Simulation summary

Formula, Space group, System, experiment, Method, Result
C16H28Cl6MnN4, P-1, -, -, r²SCAN+rVV10, effective density of valence states at 300 K 5.4e+20 per cm³; distance to the next valence band of its spin 0.22 eV; distance to the valence top of the other spin 1.47 eV
Zr2Ni2Sn, P4/mbm, -, -, DFT-r2SCAN, absorption of a small sphere in water (400 to 700 nm) 12 μm²/μm³; absorption of a small sphere in water (700 to 1350 nm) 4.2 μm²/μm³
Y5ScMg6, Cmmm, -, -, DFT-r2SCAN, resistivity times mean free path along worst axis 18.3 ×10⁻¹⁶ Ω m²; spin polarisation of current -3 %
Al4CO4, Cmc21, under biaxial strain of +0.5% in the (001) plane, unstrained Al4CO4 (Cmc21): volume = 12.46 Å³/atom (diffraction), PET-OMAD-S+D3(BJ) (machine-learned potential), volume 12 Å³ per atom